Computed values

InGaTe2 [R-3m], Ge substituting for Ga, 1 in 7 by PBE => density of states within about 0.4 eV of the Fermi level 0.432 states/eV per atom
Ni$_{3}$Cm$_{4}$O$_{9}$ [C2/m] by HSE06 => calculated band gap 3.0 eV
Ta$_{4}$SiO$_{12}$ [I-4] by PET-OMAD, quasi-harmonic to first order (on a structure that the potential relaxed and DFT didn't) => mean linear thermal expansion at 300 K by a learned potential 1.3 10⁻⁶/K, mean linear thermal expansion from 300 to 1000 K by a learned potential 2.3 10⁻⁶/K, mean Grüneisen parameter at 300 K by a learned potential 0.24, thermal expansion along a at 300 K by a learned potential 1.6 10⁻⁶/K, thermal expansion along b at 300 K by a learned potential 1.6 10⁻⁶/K, thermal expansion along c at 300 K by a learned potential 0.7 10⁻⁶/K
Tl$_{2}$CdF$_{4}$ [I4/mmm] by HSEsol => volume 18 Å³ per atom
LiCd$_{2}$GaS$_{4}$ [I-4] by HSEsol => formation energy -1.0 eV per atom
alpha-quartz SiO$_{2}$, (0001) plane strained biaxially by +1% by PBEsol => energy relative to the unstrained cell 0.241 meV/atom, mean in-plane stress, positive in tension 0.723 GPa
TiNbN$_{2}$ [P-3m1] by r²SCAN => lowest optical phonon at the zone centre (negative if imaginary) 127.2 cm⁻¹
LiLaTiO4 [I-4] by HSE06 => calculated band gap 5.7 eV
Rb$_{2}$CuScF$_{6}$ [Fm-3m] by r2SCAN+rVV10 => net magnetic moment 0.0 μB per atom
AuCu3-type YIn$_{3}$ [Pm-3m], 8 GPa by LDA => volume 21 Å³ per atom [experimental value: YIn3 (Pm-3m) at ambient pressure: volume 24.33 Å³/atom (diffraction)]
KGeI$_{3}$ [Pnma] by HSE06 => calculated least direct gap 2.78 eV
Ta$_{3}$Nb [Fm-3m] by PBE => density of states within about 0.4 eV of the Fermi level 1.296 states/eV per atom
epsilon-HfH$_{2}$ [I4/mmm] by PBEsol => bulk modulus 155 GPa
La3Mg3Ni2Au [Pnma], (010) surface, no spin by r²SCAN => work function 3.0 eV
LiMgPtCu [F-43m] by r²SCAN => net magnetic moment 0.0 μB per atom
YCo$_{2}$NiZn$_{2}$ [P6/mmm] by r²SCAN => net magnetic moment 0.0 μB per atom